Calculated properties

We ran DFT (r2SCAN) on O5Sr3Ti (I4/mcm) and found that its gap slope with pressure is -25.2 meV/GPa, its computed gap slope with log volume is 2.09 eV, its computed least direct gap slope with log volume is 1.87 eV and its hydrostatic bulk modulus is 82.9 GPa.

We ran r2SCAN+U on Sr2Fe3Sb(PO4)6 (R3) and found that its gap slope with pressure is 24.2 meV/GPa, its computed gap slope with log volume is -1.18 eV, its computed least direct gap slope with log volume is -1.18 eV, its log moment slope with log volume is 0.00 and its hydrostatic bulk modulus is 48.8 GPa.

We ran r2SCAN+rVV10 on C12H32O22Yb2 (P-1) and found that its gap slope with pressure is 24.6 meV/GPa, its computed gap slope with log volume is -0.57 eV, its computed least direct gap slope with log volume is -0.58 eV and its hydrostatic bulk modulus is 23.3 GPa.

Experimentally, InSe (phase not stated) has a bulk modulus of 24 GPa. We ran r2SCAN+rVV10 on indium monoselenide (Pnnm) and found that its gap slope with pressure is -273 meV/GPa, its computed gap slope with log volume is 6.61 eV, its computed least direct gap slope with log volume is 1.60 eV and its hydrostatic bulk modulus is 24.2 GPa.

We ran DFT (r2SCAN) on Ba4O12Ru3Sc (R-3m) and found that its gap slope with pressure is -2.2 meV/GPa, its computed gap slope with log volume is 0.27 eV, its computed least direct gap slope with log volume is 0.27 eV, its log moment slope with log volume is 0.76 and its hydrostatic bulk modulus is 124 GPa.

We ran r2SCAN+U on NiTiO3 (R3c) and found that its gap slope with pressure is -10.8 meV/GPa, its computed gap slope with log volume is 2.13 eV, its computed least direct gap slope with log volume is 1.93 eV, its log moment slope with log volume is 0.09 and its hydrostatic bulk modulus is 198 GPa.

When Bi2O7Sr2 (Imma) is calculated with DFT (r2SCAN), the gap slope with pressure is 36.9 meV/GPa, the computed gap slope with log volume is -4.33 eV, the computed least direct gap slope with log volume is -5.06 eV and the hydrostatic bulk modulus is 117 GPa.

In experiments on BaBiO3 (C2/m), the bulk modulus is 157 GPa (high-pressure X-ray diffraction). When rhombohedral barium bismuthate is calculated with DFT (r2SCAN), the gap slope with pressure is 1.7 meV/GPa, the computed gap slope with log volume is -0.20 eV, the computed least direct gap slope with log volume is -1.11 eV and the hydrostatic bulk modulus is 119 GPa.

When C10H6CrO5 (P-1) is calculated with r2SCAN+rVV10, the gap slope with pressure is 3.5 meV/GPa, the computed gap slope with log volume is -0.04 eV, the computed least direct gap slope with log volume is 0.11 eV and the hydrostatic bulk modulus is 12.6 GPa.

We ran DFT (r2SCAN) on CsO6Te2 (R-3m) and found that its gap slope with pressure is 30.0 meV/GPa, its computed gap slope with log volume is -3.48 eV, its computed least direct gap slope with log volume is -3.34 eV and its hydrostatic bulk modulus is 116 GPa.

When BaO5Sr2Zr (Immm) is calculated with DFT (r2SCAN), the gap slope with pressure is 10.7 meV/GPa, the computed gap slope with log volume is -1.16 eV, the computed least direct gap slope with log volume is -1.20 eV and the hydrostatic bulk modulus is 109 GPa.

When FRhS (P2_1/c) is calculated with DFT (r2SCAN), the gap slope with pressure is 2.0 meV/GPa, the computed gap slope with log volume is -0.24 eV, the computed least direct gap slope with log volume is 0.21 eV and the hydrostatic bulk modulus is 117 GPa.

Experiment gives CaSnO3 (Pnma) a bulk modulus of 163 GPa (high-pressure diffraction). We ran DFT (r2SCAN) on calcium stannate (R-3c) and found that its gap slope with pressure is 63.6 meV/GPa, its computed gap slope with log volume is -10.6 eV, its computed least direct gap slope with log volume is -10.3 eV and its hydrostatic bulk modulus is 166 GPa.

We ran r2SCAN+rVV10 on C11H16ClN5O2 (Cc) and found that its gap slope with pressure is -96.2 meV/GPa, its computed gap slope with log volume is 1.29 eV, its computed least direct gap slope with log volume is 1.09 eV and its hydrostatic bulk modulus is 13.4 GPa.

We ran r2SCAN+rVV10 on In3AlSb4 (I-42m) and found that its gap slope with pressure is 134 meV/GPa, its computed gap slope with log volume is -6.58 eV, its computed least direct gap slope with log volume is -6.58 eV and its hydrostatic bulk modulus is 48.9 GPa.

When MgGa2O4 (spinel, Fd-3m) is measured, the bulk modulus is 192 GPa (single crystal, 298 K, derived from measured elastic stiffnesses). When MgGa2O4 (P4122) is calculated with DFT (r2SCAN), the gap slope with pressure is 43.4 meV/GPa, the computed gap slope with log volume is -8.58 eV, the computed least direct gap slope with log volume is -8.75 eV and the hydrostatic bulk modulus is 198 GPa.

We ran r2SCAN+rVV10 on CsCuS4 (P2_12_12_1) and found that its gap slope with pressure is -12.7 meV/GPa, its computed gap slope with log volume is 0.24 eV, its computed least direct gap slope with log volume is 0.37 eV and its hydrostatic bulk modulus is 18.9 GPa.

When C24H16N2 (Cm) is calculated with r2SCAN+rVV10, the gap slope with pressure is -95.5 meV/GPa, the computed gap slope with log volume is 1.21 eV, the computed least direct gap slope with log volume is 0.32 eV and the hydrostatic bulk modulus is 12.7 GPa.

When AgBO4Zn2 (I-42m) is calculated with DFT (r2SCAN), the gap slope with pressure is 20.7 meV/GPa, the computed gap slope with log volume is -3.28 eV, the computed least direct gap slope with log volume is -4.20 eV and the hydrostatic bulk modulus is 158 GPa.

We ran r2SCAN+rVV10 on Cd2S4Si (I-42m) and found that its gap slope with pressure is 104 meV/GPa, its computed gap slope with log volume is -4.05 eV, its computed least direct gap slope with log volume is -2.16 eV and its hydrostatic bulk modulus is 38.9 GPa.

We ran DFT (r2SCAN) on LiO8W2Yb (P2/c) and found that its gap slope with pressure is 17.0 meV/GPa, its computed gap slope with log volume is -1.64 eV, its computed least direct gap slope with log volume is -1.41 eV, its log moment slope with log volume is -0.01 and its hydrostatic bulk modulus is 96.1 GPa.

We ran r2SCAN+rVV10 on As2BaSi2 (P4_2mc) and found that its gap slope with pressure is -33.9 meV/GPa, its computed gap slope with log volume is 2.01 eV, its computed least direct gap slope with log volume is 2.14 eV and its hydrostatic bulk modulus is 59.4 GPa.

When Se6Sn2Te (C2/m) is calculated with r2SCAN+rVV10, the gap slope with pressure is -126 meV/GPa, the computed gap slope with log volume is 3.03 eV, the computed least direct gap slope with log volume is 2.03 eV and the hydrostatic bulk modulus is 24.1 GPa.

We ran DFT (r2SCAN) on Ca3O7Ti2 (I4/mmm) and found that its gap slope with pressure is 9.7 meV/GPa, its computed gap slope with log volume is -1.62 eV, its computed least direct gap slope with log volume is -0.90 eV and its hydrostatic bulk modulus is 167 GPa.

As measured, ZnF2 (rutile, P42/mnm) has a bulk modulus of 110.54 GPa (298 K, adiabatic, Hill average of single-crystal constants, ultrasonic pulse). When zinc fluoride (Pbcn) is calculated with DFT (r2SCAN), the gap slope with pressure is 14.6 meV/GPa, the computed gap slope with log volume is -1.61 eV, the computed least direct gap slope with log volume is -1.56 eV and the hydrostatic bulk modulus is 110 GPa.

We ran DFT (r2SCAN) on Li3VO4·6H2O (R3) and found that its gap slope with pressure is 11.0 meV/GPa, its computed gap slope with log volume is -0.48 eV, its computed least direct gap slope with log volume is -0.49 eV and its hydrostatic bulk modulus is 43.4 GPa.

When Mn5VO8 (C2/m) is calculated with r2SCAN+U, the gap slope with pressure is -3.2 meV/GPa, the computed gap slope with log volume is 0.40 eV, the computed least direct gap slope with log volume is 0.92 eV, the log moment slope with log volume is 0.13 and the hydrostatic bulk modulus is 128 GPa.

When TlCuHfS3 (Cmcm) is calculated with DFT (r2SCAN), the gap slope with pressure is 2.6 meV/GPa, the computed gap slope with log volume is -0.12 eV, the computed least direct gap slope with log volume is -0.07 eV and the hydrostatic bulk modulus is 44.4 GPa.

We ran r2SCAN+U on F6ScV (Fm-3m) and found that its gap slope with pressure is -10.6 meV/GPa, its computed gap slope with log volume is 1.12 eV, its computed least direct gap slope with log volume is 0.72 eV, its log moment slope with log volume is 0.07 and its hydrostatic bulk modulus is 106 GPa.

When LuOBr (P4/nmm) is calculated with r2SCAN+rVV10, the gap slope with pressure is -90.5 meV/GPa, the computed gap slope with log volume is 2.69 eV, the computed least direct gap slope with log volume is 2.69 eV and the hydrostatic bulk modulus is 29.7 GPa.

When AlBa2ScTe5 (Cmc2_1) is calculated with r2SCAN+rVV10, the gap slope with pressure is -96.7 meV/GPa, the computed gap slope with log volume is 3.17 eV, the computed least direct gap slope with log volume is 2.56 eV and the hydrostatic bulk modulus is 32.8 GPa.

When Sr3W2O9 (R-3c) is calculated with DFT (r2SCAN), the gap slope with pressure is -14.2 meV/GPa, the computed gap slope with log volume is 1.18 eV, the computed least direct gap slope with log volume is 1.32 eV and the hydrostatic bulk modulus is 83.4 GPa.